Calculated properties

At the r2SCAN+U level, MnSnF6 (R-3) shows a bulk modulus of 16 GPa.

According to r²SCAN, the (111) surface of FeAl2 (Fddd) (ending in Al over Al and Fe) has a moment within spheres of topmost atoms (Fe) of 2.28 μB.

According to r2SCAN+rVV10, P-6m2 TaN(10-10) on R-3m Bi2Se3(0001) (remark: this method failed a lab check: work of separation) has a work of separation of 0.34 J/m².

According to r²SCAN, LaNbO4 (P3121) has a calculated least direct gap of 4.79 eV. Experimentally, LaNbO4 (monoclinic fergusonite, C2/c) has a band gap of 4.35 eV (powder, UV-vis diffuse reflectance).